Calculated properties

Ni21B6Sb2 [#225] / r2SCAN / convex hull distance ΔE_hull: 0.0 meV/atom / cohesive energy Ec: 5.07 eV/atom / DOS at the Fermi level: 0.61 per eV per atom / bare Sommerfeld coefficient: 41.5 mJ/(mol K²) / D_calc: 8.86 g cm⁻³ / E_form (SOC): -0.241 eV/atom
Hf5Co [P4/mmm] / PBEsol+DMFT / Sommerfeld coefficient γ: 17.958 mJ/(mol K²)
intermetallic Y2NiAg [#38], at the lattice parameters of Y2PtAg / PBEsol+DMFT / Sommerfeld coefficient γ: 6.496 mJ/(mol K²)
intermetallic NiCu5Zn2 [#55] / r2SCAN / convex hull distance ΔE_hull: 9 meV/atom / cohesive energy Ec: 3.48 eV/atom / DOS at the Fermi level: 0.37 per eV per atom / bare Sommerfeld coefficient: 6.96 mJ/(mol K²) / D_calc: 8.99 g cm⁻³
intermetallic Cr4Al3 [#139], (001) biaxial strain, ε∥ = +1.6%, ε⊥ = 0 / PBEsol+DMFT / Sommerfeld coefficient γ: 23.541 mJ/(mol K²)
La2Pd5P2 [P4/mmm] / r2SCAN / convex hull distance ΔE_hull: 97 meV/atom / cohesive energy Ec: 4.87 eV/atom / DOS at the Fermi level: 0.23 per eV per atom / bare Sommerfeld coefficient: 4.77 mJ/(mol K²) / D_calc: 8.86 g cm⁻³
BaPd2Bi2 [P21/m] / r²SCAN+rVV10 / convex hull distance ΔE_hull: 0.0 meV/atom / cohesive energy Ec: 3.95 eV/atom / DOS at the Fermi level: 0.48 per eV per atom / bare Sommerfeld coefficient: 5.70 mJ/(mol K²) / D_calc: 9.80 g cm⁻³ / E_form (SOC): -0.671 eV/atom
intermetallic Co4Ni [#87] / PBEsol+DMFT / Sommerfeld coefficient γ: 77.20 mJ/(mol K²)
zircon-type lutetium orthovanadate (LuVO4) / PBEsol / direction-averaged CLTE at 300 K: 3.872 ×10⁻⁶ K⁻¹ / heat-capacity-weighted average of the mode Grüneisen parameters at 300 K: 0.697 / heat capacity at 300 K under constant pressure: 112.20 J/(mol K) / entropy (298.15 K): 122.34 J/(mol K); vs measured: linear thermal expansion coefficient 6.34 10⁻⁶/K (zircon, 298 to 1273 K, average over axes, high-temperature XRD)
WCo7 [P-6m2] / r2SCAN / convex hull distance ΔE_hull: 161 meV/atom / cohesive energy Ec: 4.97 eV/atom / DOS at the Fermi level: 0.96 per eV per atom / bare Sommerfeld coefficient: 18.08 mJ/(mol K²) / D_calc: 11.17 g cm⁻³ / E_form (SOC): 0.162 eV/atom
intermetallic CrRh8 [#139] / PBEsol+DMFT / Sommerfeld coefficient γ: 28.341 mJ/(mol K²)
yttrium bismuth tin oxide (YBiSnO6) [#150] / PET-MAD, harmonic, on a structure that the potential relaxed and DFT didn't / edge ratio ν_high/ν_low of the lowest-lying vibrational band gap predicted by an ML potential (1 for a gapless spectrum): 1.16 / MLIP zero-point energy E_ZPE: 64.0 meV/atom / MLIP vibrational entropy S_vib at 298 K: 180.9 J/(mol K)
Ti2CoRh2CuAl2 [P-4m2] / r2SCAN / convex hull distance ΔE_hull: 16 meV/atom / cohesive energy Ec: 5.26 eV/atom / DOS at the Fermi level: 0.52 per eV per atom / bare Sommerfeld coefficient: 9.84 mJ/(mol K²) / D_calc: 7.30 g cm⁻³
intermetallic RuAg2Cu3 [#156], (0001) biaxial strain, ε∥ = +2.4%, ε⊥ = 0 / PBEsol+DMFT / Sommerfeld coefficient γ: 14.970 mJ/(mol K²)
intermetallic La2Zn2InGa [#156] / r2SCAN / convex hull distance ΔE_hull: 13 meV/atom / cohesive energy Ec: 3.27 eV/atom / DOS at the Fermi level: 0.09 per eV per atom / bare Sommerfeld coefficient: 1.32 mJ/(mol K²) / D_calc: 6.70 g cm⁻³
Y2Zr2O7 [C2/m] / r2SCAN / CV,m at 50 K: 37 J/(mol K) / CV,m at 100 K: 97 J/(mol K) / CV,m at 200 K: 176 J/(mol K) / CV,m at 298 K: 216 J/(mol K) / CV,m at 600 K: 256 J/(mol K) / CV,m at 1000 K: 267 J/(mol K); vs measured: Y2Zr2O7 (Fm-3m): heat capacity 215.03 J/(mol K) (298 K)
SrAl2GeO6 [#15] / r2SCAN / vibrational contribution to the entropy at 50 K: 15 J/(mol K) / vibrational contribution to the entropy at 100 K: 50 J/(mol K) / vibrational contribution to the entropy at 200 K: 122 J/(mol K) / vibrational contribution to the entropy at 298 K: 184 J/(mol K) / vibrational contribution to the entropy at 600 K: 324 J/(mol K) / vibrational contribution to the entropy at 1000 K: 443 J/(mol K)
hafnium silicate (HfSiO4) [#141] / first-order quasi-harmonic phonons in HSE06 (with r²SCAN's k-mesh correction) / mean linear thermal expansivity αV/3 at 300 K from HSE06: 2.9 ×10⁻⁶ K⁻¹ / mean αL (HSE06, 300–1000 K): 3.9 ×10⁻⁶ K⁻¹ / thermodynamic Grüneisen parameter at 300 K calculated with the HSE06 hybrid functional: 0.76 / HSE06 thermal pressure coefficient at 300 K: 1.94 MPa/K / HSE06 bulk modulus (Reuss average) at 300 K: 224.8 GPa / HSE06 isobaric heat capacity at 300 K: 99.6 J/(mol K); vs measured: linear thermal expansion coefficient 3.6 10⁻⁶/K (298 to 1573 K, XRD)
TiMn2P12 [C2/c] / r2SCAN / convex hull distance ΔE_hull: 5 meV/atom / cohesive energy Ec: 3.85 eV/atom / DOS at the Fermi level: 0.12 per eV per atom / bare Sommerfeld coefficient: 4.2 mJ/(mol K²) / D_calc: 3.93 g cm⁻³
Rb6AuI3Br2 [#12] / r²SCAN+rVV10 / vibrational contribution to the entropy at 50 K: 184 J/(mol K) / vibrational contribution to the entropy at 100 K: 360 J/(mol K) / vibrational contribution to the entropy at 200 K: 559 J/(mol K) / vibrational contribution to the entropy at 298 K: 677 J/(mol K) / vibrational contribution to the entropy at 600 K: 886 J/(mol K) / vibrational contribution to the entropy at 1000 K: 1038 J/(mol K)
Sr3STe2 [P-3m1] / r2SCAN / wavenumber of the lowest-lying optical phonon at the Brillouin zone centre (negative if imaginary): 66.51 1/cm / direction-averaged CLTE at 300 K: 14.78 ×10⁻⁶ K⁻¹ / in-plane (⊥ c) coefficient of linear thermal expansion at 300 K: 15.35 ×10⁻⁶ K⁻¹ / linear expansion coefficient α∥c at 300 K: 13.63 ×10⁻⁶ K⁻¹ / heat-capacity-weighted average of the mode Grüneisen parameters at 300 K: 1.482 / heat capacity at 300 K under constant pressure: 148.44 J/(mol K)
amorphous As34Ge30Te36 / r²SCAN+rVV10 (remark: a learned potential made the glass) / phonon entropy Sph (T = 300 K): 5.09 k_B per atom / zero-point energy (ZPE): 24.5 meV/atom
hexagonal barium titanium selenide (BaTiSe3) / PBEsol+DMFT / Sommerfeld coefficient γ: 2.685 mJ/(mol K²)
vanadium tungsten silicide (V5W5Si6) [#38] / r2SCAN / convex hull distance ΔE_hull: 0.0 meV/atom / cohesive energy Ec: 6.15 eV/atom / DOS at the Fermi level: 0.66 per eV per atom / bare Sommerfeld coefficient: 24.8 mJ/(mol K²) / D_calc: 10.37 g cm⁻³ / E_form (SOC): -0.437 eV/atom